Computed values

Task: estimate the r2SCAN+U result for MnTi2F9 (C2/m).
Answer: volume 15.5 Å^3/atom

Task: estimate the DFT (PBEsol) result for Mn2Ga2Si (No. 164) (ferromagnetic).
Answer: volume 13.9 Å^3/atom

Task: estimate the r2SCAN meta-GGA result for Sr2Cu4GeAs3 (No. 115).
Answer: volume 18.5 Å^3/atom

Task: estimate the DFT (PBEsol) result for Eu2Zn7Al (No. 115).
Answer: volume 18.5 Å^3/atom

Task: estimate the SCAN result for 2-MnP4.
Answer: volume 14.4 Å^3/atom
Experiment gives it a volume of 14.61 Å³/atom (diffraction).

Q: What does r2SCAN+D3(BJ) give for TeP2O6F2 (P-3) (+0.5% biaxial strain in the (0001) plane)?
A: The volume is 14.3 Å^3/atom.

Task: estimate the r2SCAN+rVV10 result for Rb2PrTmS4 (P2/m).
Answer: volume 27.8 Å^3/atom

Task: estimate the r2SCAN+rVV10 result for ScSiTe3 (No. 162).
Answer: volume 30.6 Å^3/atom

Task: estimate the EAM (force field) result for Mg5Zr4 (No. 139) (biaxially strained by +1% in the (110) plane).
Answer: volume 22.1 Å^3/atom

Q: What does r2SCAN meta-GGA give for RbK2CdH5 (I4/mcm)?
A: The volume is 19.4 Å^3/atom.

Task: estimate the r2SCAN+rVV10 result for In2GaTe4 (No. 121).
Answer: volume 34.6 Å^3/atom

Q: What does r2SCAN meta-GGA give for Sr2Ir3AuGa4 (P-4m2)?
A: The volume is 19.4 Å^3/atom.

Task: estimate the r2SCAN meta-GGA result for BaLaAg5Al5 (Pmmm).
Answer: volume 20.8 Å^3/atom

Q: What does r2SCAN+rVV10 give for Bi4As3Se (No. 6)?
A: The volume is 27.7 Å^3/atom.

Q: What does DFT (PBEsol) give for InAlB2Sb3P (No. 25)?
A: The volume is 22.1 Å^3/atom.

Q: What does DFT (PBEsol) give for K2MnH5 (No. 123) (remark: not the ground state)?
A: The volume is 15.2 Å^3/atom.

Q: What does r2SCAN meta-GGA give for Zr5Si3C (No. 193)?
A: The volume is 17.3 Å^3/atom.

Task: estimate the r2SCAN+rVV10 result for In4Bi5 (C2/m).
Answer: volume 30.8 Å^3/atom

Task: estimate the r2SCAN meta-GGA result for AgSn (I4/m).
Answer: volume 22.5 Å^3/atom

Task: estimate the DFT (PBEsol) result for Sr2MgS3 (P-3m1).
Answer: volume 23.3 Å^3/atom

Q: What does r2SCAN meta-GGA give for RuRh5 (No. 123)?
A: The volume is 13.7 Å^3/atom.

Q: What does MS-PBEl give for gamma''-NbNi3 (No. 139) (under uniaxial strain of -1% in the [001] direction)?
A: The volume is 12.0 Å^3/atom.
When unstrained NbNi3 (I4/mmm) is measured, the volume is 12.14 Å³/atom (diffraction).

Task: estimate the r2SCAN+rVV10 result for Rb2AgCuCl4 (No. 70).
Answer: volume 27.7 Å^3/atom

Task: estimate the r2SCAN meta-GGA result for theta-CuAl2 (I4/mcm).
Answer: volume 14.4 Å^3/atom
Experimentally, it has a volume of 14.96 Å³/atom (diffraction).